Simulation summary

compound & space group & system & method & result & experiment \\
\hline
epsilon-Cu$_{15}$Si$_4$ & - & - & r²SCAN & ratio of the second-largest to the largest principal plasma energy 1; flat-surface solar absorptance 34 %; visible light transmittance of a film 10 nm thick 27 %; quasi-static Q$_{LSPR}$ (−ε$_1$/ε$_2$) at 633 nm 0.29; reflectance at 633 nm 56 %; ΔR between polarizations at 633 nm 0 points & - \\
RbNa$_2$BS$_3$ & Pmmn, orthorhombic & - & r²SCAN+rVV10 & conduction-band effective mass along a 0.79 m_0; electron mass parallel to the c-axis 3.1 m_0; m$_e$*[010] 5.7 m_0 & - \\
ThGa2 & P6/mmm & - & r²SCAN & E$_{form}$ -0.7 eV per atom & ThGa2 (I41/amd): formation enthalpy -165.3 kJ/mol, or -0.5711 eV/atom (298.15 K, high-temperature gallium solution calorimetry) \\
Rh$_3$SBr$_7$ & P3m1, trigonal & - & r²SCAN+rVV10 & formation energy relative to the convex hull 25 meV per atom; cohesive energy 3.36 eV per atom; density 5.64 g/cm³ & - \\
CaMgGa6 & Pmm2 & - & r²SCAN & minimum Ga–Ga interatomic distance 2.57 Å; shortest Mg–Ga distance 2.94 Å; shortest Ca–Ga distance 3.03 Å & - \\
Sc$_2$Mn$_3$Ge & Ama2, orthorhombic & - & r²SCAN & average Bader volume of Sc 12.1 Å^3; average Bader volume of Mn 17.9 Å^3; average Bader volume of Ge 22.7 Å^3 & - \\
Ti$_2$GaC MAX phase & - & (10$\bar{1}$1) surface plane, terminated by C over Ga and, on the other side, terminated by Ga over Ti & r²SCAN & average surface energy 2.38 J m-2; azimuthally averaged mean surface stress (tensile > 0) 0.8 N/m & - \\
CaIr$_2$Ge$_2$ & I4/mmm, tetragonal & (1 0 3) surface plane, terminated by Ir over Ge & r²SCAN & surface energy σ 1.3 J m-2 & - \\
La$_2$GaAs & Cmcm, orthorhombic & - & r²SCAN+rVV10 & ρλ along the worst axis 304 ×10⁻¹⁶ Ω m² & - \\
Ni2RuRh & I-4m2 & - & r²SCAN & L* (CIELAB colour) 91; CIELAB a* (+ red, − green) -1; CIE 1976 b* coordinate 3; metric chroma C*$_{ab}$ 3 & - \\
FePd$_8$ & I4/mmm, tetragonal & - & r²SCAN & partial DOS of Fe 3d states at E$_F$ per eV and Fe atom 0.31; partial DOS of Pd 4d states at E$_F$ per eV and Pd atom 0.72 & - \\
ordered CdSnSb$_{1.5}$P$_{0.5}$ & C2, monoclinic & - & Boltzmann equation in r²SCAN+rVV10 & wave-like tunneling fraction of the lattice thermal conductivity at room temperature from the Boltzmann transport equation with r2SCAN 1.00 %; mean relative phonon linewidth at room temperature (dispersion-corrected r2SCAN) 1.6 % & - \\
In$_{0.5}$Al$_{0.5}$Sb–Al$_{0.5}$Ga$_{0.5}$Sb heterointerface, (001) orientation, at the in-plane lattice constant of In$_{0.5}$Al$_{0.5}$Sb & - & - & HSE06 with spin–orbit coupling & electron barrier from In$_{0.5}$Al$_{0.5}$Sb into Al$_{0.5}$Ga$_{0.5}$Sb -0.0863 eV; hole barrier from In$_{0.5}$Al$_{0.5}$Sb into Al$_{0.5}$Ga$_{0.5}$Sb -0.150 eV; theoretical energy gap of In$_{0.5}$Al$_{0.5}$Sb 1.01 eV; theoretical energy gap of Al$_{0.5}$Ga$_{0.5}$Sb 0.771 eV & - \\
Ba$_2$Cd$_3$Bi$_4$ & Cmce, orthorhombic & - & Meep, on r²SCAN+rVV10 & wire-grid polarizer extinction ratio at 193 nm 8.6 dB; transmission of the wire grid at 193 nm 25 % & - \\
Ba$_3$CrHf$_2$O$_9$ & C2/m, monoclinic & - & r²SCAN+U shifted to the HSE06 gap & n (λ = 589 nm, E at 35° to a) 2.11; index of refraction at 589 nm for light polarized 36° from the c-axis 2.26; refractive index for 589 nm light polarised parallel to the b-axis 2.28 & - \\
LaPdGeSi & Cmcm, orthorhombic & - & r²SCAN & volume 20 Å³/atom & - \\